TaNbMo2C2 (space group P3m1) | MS-B86bl | DOS near EF (about ±0.4 eV) 0.373 states/eV per atom
tetragonal TiNiPd₂ (space group P4/mmm, no. 123) | r2SCAN | density of states at the Fermi energy 0.26 per eV per atom
trigonal EuCd₂P₂ (space group P3̄m1, no. 164) | r²SCAN+D3 | magnetic moment 1.40 Bohr magnetons per atom [experiment: saturation moment per atom = 1.38 μB (trigonal CaAl2Si2-type, 1.8 K, magnetometry)]
tetragonal cobalt manganite (space group P4₁, no. 76) | HSE06 | magnitude of the largest Mn magnetic moment within atomic spheres 4.00 μB | magnitude of the largest Co magnetic moment within atomic spheres 2.59 μB